Experimental results

Sb2O3 (Fd-3m, 80 atoms per cell, diffraction) | experimental | cell volume V 1368 Å³
KV3Cu5O13 (P-1, Z = 2, diffraction) | experimental | cell volume V 532.2 Å³